DFT results

We ran hybrid DFT (HSE06) on Cs2Na4Te3 (No. 139) and found that its calculated electronic band gap is 2.78 eV. When Sc2CO (No. 141) is calculated with HSE06+D3, the calculated electronic band gap is 0.00 eV. We ran TASK on rock-salt KI and found that its calculated electronic band gap is 7.16 eV. In the lab, it shows a band gap of 6.0 eV (rocksalt). We ran HSEsol on Ag2SiSe3 (No. 9) and found that its calculated electronic band gap is 2.01 eV. When ZrMoC2 (No. 194) (treated as non-magnetic) is calculated with DFT (r2SCAN), the calculated electronic band gap is 0.00 eV. We ran hybrid DFT (HSE06) on orthorhombic Sb2S3 and found that its calculated electronic band gap is 1.90 eV. Measurements on it find a band gap of 1.62 eV. When Cs2SnBr5Cl (No. 107) is calculated with DFT (r2SCAN), the calculated electronic band gap is 1.91 eV. We ran GLLB-SC on ordered Mg0.5Zn0.5Se (No. 166) ([11-20]–[0001] shear strain: +2.25%) and found that its calculated electronic band gap is 1.16 eV. We ran hybrid DFT (HSE06) on ordered Si0.5Ge0.5 (No. 187) ((10-10)-plane biaxial strain: -1.2%) and found that its calculated electronic band gap is 0.88 eV. Experimentally, Si0.5Ge0.5 (alloy, amorphous) has an optical gap of 1.43 eV (film, hydrogenated a-Si,Ge:H, about 50 at.% Ge, magnetron sputtered, Tauc plot). When rock-salt LaAs (No. 225) is calculated with DFT (r2SCAN) (remark: doubtful: so small a gap may close between the k-points), the calculated electronic band gap is 0.08 eV. We ran PBE0 on cubic BAs (No. 216) (at 4 gigapascals) and found that its calculated electronic band gap is 2.53 eV. In the lab, BAs (zincblende, F-43m) at ambient pressure shows a band gap of 1.83 eV (single crystal, UV-Vis transmission). We ran DFT (PBEsol) on rutile SnO2 (P42/mnm) (at 8 GPa) and found that its calculated electronic band gap is 1.28 eV. Experimentally, SnO2 (rutile, P42/mnm) at ambient pressure has a band gap of 3.5 eV. We ran DFT (r2SCAN) on YFeSi2 (P21/m) (no spin) and found that its calculated electronic band gap is 0.00 eV. When periclase (MgO) is calculated with PBE0@PBE, the calculated electronic band gap is 7.15 eV. In the lab, MgO (Fm-3m) shows a band gap of 7.8 eV (rock-salt, approximate). When In2AlNP2 (Imm2) is calculated with revPBE+D3(BJ) (remark: doubtful: the gap is so narrow that the bands may be crossed or inverted), the calculated electronic band gap is 0.13 eV. When MgGa2Te4 (I-4) is calculated with hybrid DFT (HSE06), the calculated electronic band gap is 2.17 eV. We ran PBE+D3 on zinc-blende GaSb (F-43m) (+2.4% biaxial strain in the (001) plane) and found that its calculated electronic band gap is 0.00 eV. As measured, unstrained GaSb (zincblende, F-43m) has a band gap of 0.81 eV (4 K). When Mg4HfSiO8 (No. 12) is calculated with HSE06@PBE, the calculated electronic band gap is 5.03 eV. When cubic HgF2 is calculated with hybrid DFT (HSE06), the calculated electronic band gap is 2.89 eV. When AgBiO2 (P63/mmc) is calculated with DFT (LDA), the calculated electronic band gap is 0.58 eV. When K2S (Fm-3m) (at 1.5 GPa) is calculated with WC, the calculated electronic band gap is 2.70 eV. When GaBPSb (P3m1) (+1.6% biaxial strain in the (10-10) plane) is calculated with HSE06@PBE, the calculated electronic band gap is 1.00 eV. We ran GFN1-xTB (tight binding) on ordered Sn0.0625Ge0.0625Si0.875 (No. 146) and found that its calculated electronic band gap is 0.00 eV. When Gd3MoO6 (R-3) is calculated with DFT (PBE), the calculated electronic band gap is 0.83 eV. When BAl2N3 (No. 164) is calculated with DFT (PBEsol), the calculated electronic band gap is 2.85 eV. We ran DFT (PBEsol) on Ca3TlCd2 (No. 164) and found that its calculated electronic band gap is 0.00 eV. When In6P5As (No. 8) is calculated with revPBE, the calculated electronic band gap is 0.60 eV. When Zn2ScNbO6 (No. 146) is calculated with hybrid DFT (HSE06), the calculated electronic band gap is 4.89 eV. When K2ZnSnSe4 (No. 121) is calculated with r2SCAN+rVV10, the calculated electronic band gap is 2.15 eV. We ran DFT (r2SCAN) on PbS (No. 63) and found that its calculated electronic band gap is 1.37 eV. Experimentally, PbS (phase not stated) has a band gap of 0.41 eV (direct, bulk). When zinc-blende BP ((110)-plane biaxial strain: +1.5%) is calculated with DFT (PBE), the calculated electronic band gap is 1.16 eV. In experiments on unstrained BP (F-43m), the band gap is 2.0 eV (300 K). When Ce2N2Te (No. 139) is calculated with hybrid DFT (HSE06), the calculated electronic band gap is 1.46 eV.